Benchmark for CePt (Cmcm)

Band gap
- calculated, DFT-LDA: 0.00 eV
- calculated, DFT (PBEsol): 0.00 eV
- calculated, DFT (PBE): 0.00 eV
- calculated, r2SCAN meta-GGA: 0.00 eV
- calculated, rSCAN: 0.00 eV
- calculated, AM05: 0.00 eV
- lab: 0 eV (CrB type, a metal, no gap)

Formation energy
- calculated, LAK: -1.327 eV/atom
- calculated, HSE06 hybrid DFT: -1.302 eV/atom
- calculated, DFT (PBE): -1.064 eV/atom
- calculated, r2SCAN meta-GGA: -1.208 eV/atom
- calculated, HSE06, corrected for spin-orbit coupling: -1.267 eV/atom
- calculated, revPBE: -1.092 eV/atom
- calculated, BLYP: -1.31 eV/atom
- calculated, B3LYP: -1.526 eV/atom
- calculated, r²SCAN+rVV10: -1.142 eV/atom
- calculated, DFT (PBEsol): -0.964 eV/atom
- calculated, AM05: -0.938 eV/atom
- calculated, DFT-LDA: -0.942 eV/atom
- calculated, vdW-DF-cx: -0.991 eV/atom
- calculated, rVV10: -1.112 eV/atom
- lab: -207.6 kJ/mol, or -1.076 eV/atom (formation enthalpy, 298 K, high temperature calorimetry)

Volume
- calculated, RPBE: 24.36 Å³/atom
- calculated, revPBE+D3: 22.39 Å³/atom
- calculated, DFT-LDA: 22 Å³/atom
- calculated, HSEsol: 23.8 Å³/atom
- calculated, r²SCANh: 24.49 Å³/atom
- calculated, PBE+D3: 22.74 Å³/atom
- calculated, r2SCAN meta-GGA: 24.11 Å³/atom
- calculated, PET-OMat-S (machine-learned potential): 23.6 Å³/atom
- calculated, DFT (PBE): 23.69 Å³/atom
- calculated, DFT (PBEsol): 22.44 Å³/atom
- calculated, optB86b-vdW: 23.13 Å³/atom
- calculated, vdW-DF-cx: 22.7 Å³/atom
- calculated, PBE0: 24.63 Å³/atom
- calculated, HSE06 hybrid DFT: 24.58 Å³/atom
- lab: 23.78 Å³/atom (diffraction)